Within r²SCAN+rVV10, ordered Mg0.5Cd0.5Se (R3m) is found to have a mean onsite force constant of the magnesium atoms of 95 N/m, a mean onsite force constant of the cadmium atoms of 93 N/m and a mean onsite force constant of the selenium atoms of 116 N/m. CsMgAsS3 (P2_1/m) was studied in r²SCAN+rVV10 shifted to the HSE06 gap, where its calculated absorption threshold measured from the band-gap energy equals 0.47 eV, its photon energy at which the direct absorption coefficient reaches 10 μm⁻¹ equals 2.87 eV, its direct optical absorption coefficient α at λ = 589 nm equals 0.00 per μm and its limiting efficiency of a 0.5-micrometre-thick solar cell based on the direct absorption spectrum equals 10.0 %. Substitutional gallium on the germanium site in A15 Cr3Ge (on 1 of 8 sublattice sites) was studied in r2SCAN meta-GGA, where its lattice parameter along the a axis equals 4.547 Å, its doped-site bond distance d_avg, averaged over the 12 nearest neighbours equals 2.544 Å and its atomic volume change ΔΩ/Ω0 equals 0.052 %. LaOCl on SnS2 was studied in r²SCAN+rVV10 with HSE06 band edges (remark: this method failed a lab check: barrier for holes), where its Ev(bottom layer) - Ev(top layer) equals 0.660 eV. Within DSH, alpha-nitrogen (Pa-3) (starting from the Pa-3 structure) is found to have a calculated lowest direct band-gap energy E_dir of 15.09 eV. Experiment gives N2 (Pa-3) an optical gap of 8.5 eV (film, 6 K, VUV absorption). Na2RaSiS4 (I-42m) was studied in r²SCAN+D3(BJ), where its static dielectric constant ε0 equals 8.6. Na14LiBa14N6 (sodium lithium barium nitride) (Fm-3m) was studied in r2SCAN meta-GGA, where its enthalpy of formation equals -0.34 eV atom⁻¹. Au2HgGeTe4 (I-42m) was studied in GGA-PBEsol, where its elastic stiffness constant C33 equals 60.08 GPa, its elastic stiffness constant C44 equals 22.32 GPa, its Poisson's ratio νH in the Hill approximation equals 0.374, its longitudinal wave speed cL in a polycrystal equals 3.027 km/s, its aggregate shear-wave velocity VS equals 1.357 km/s and its Debye temperature ΘD from the average sound velocity equals 145.1 K.